## La2CF in R-3m, no. 166
r2SCAN results
average volume per atom: 22.3 Å³/atom

## MnAlSi in Fdd2
LDA results
attenuation length at a wavelength of 30.4 nm from time-dependent DFT: 50.6 nm
attenuation length at a wavelength of 58.4 nm from time-dependent DFT: 27.1 nm
TDDFT reflectance at 30.4 nm: 0.32 %
TDDFT reflectance at 58.4 nm: 18.7 %

## Ac2NiPdO6 in R-3
r²SCAN+U results
ΔHf: -2.42 eV atom⁻¹

## WSeTe in P-6m2, no. 187
HSE06@PBE results
calculated direct band gap: 1.243 eV

## SnGeS4 in P2/m, +2.25% shear strain between [010] and [001]
PBE+D3(BJ) results
remark: doubtful
mh* (harmonic average over directions): 1.144 m₀

## DyCoGa5 in P4/mmm, no. 123
r2SCAN results
remark: 4f moments left out
total magnetic moment per atom: 0.00 μ_B/atom

## CaLaMg2 in Fm-3m, no. 225
PBEsol with the coupling to phonons results
Sommerfeld coefficient: 15.73 mJ/(mol K²)

## low cristobalite (SiO2), at 1.5 GPa
PBEsol results
G_Hill: 38.31 GPa
Hill-averaged Young's modulus: 67.13 GPa
second-order elastic constant C11: 58.06 GPa
second-order elastic constant C12: 7.82 GPa
second-order elastic constant C13: -3.23 GPa
lab value: SiO2 (P41212) at ambient pressure: C11 = 59.4 GPa (single crystal, Brillouin scattering), C13 = -4.4 GPa (single crystal, Brillouin scattering); SiO2 (P43212) at ambient pressure: C12 = 3.8 GPa (Brillouin scattering); SiO2 (low cristobalite, P41212) at ambient pressure: Young's modulus = 65.2 GPa; SiO2 (α-cristobalite, P41212) at ambient pressure: shear modulus = 39.1 GPa (298 K, Voigt-Reuss-Hill average)

## BaUMoO7 in Cmcm
r²SCAN+rVV10 results
modulus of elasticity in shear: 42 GPa
tensile modulus: 105 GPa

## FrBiF6 in Fm-3m
r2SCAN results
ΔHf: -2.35 eV atom⁻¹

## Ba3(BO3)P in P6_3/mmc, no. 194
an estimate of the light of Eu²⁺ (r²SCAN+U ΔSCF, scaled to measurement, and a learned potential's force constants for a structure that it relaxed and DFT didn't) results
estimated Eu²⁺ 5d–4f emission energy: 1.99 eV

## zinc-blende ZnS in F-43m, at 3 GPa
Stillinger-Weber (force field) results
average volume per atom: 19.2 Å³/atom
lab value: ZnS (F-43m) at ambient pressure: volume = 19.78 Å³/atom (diffraction)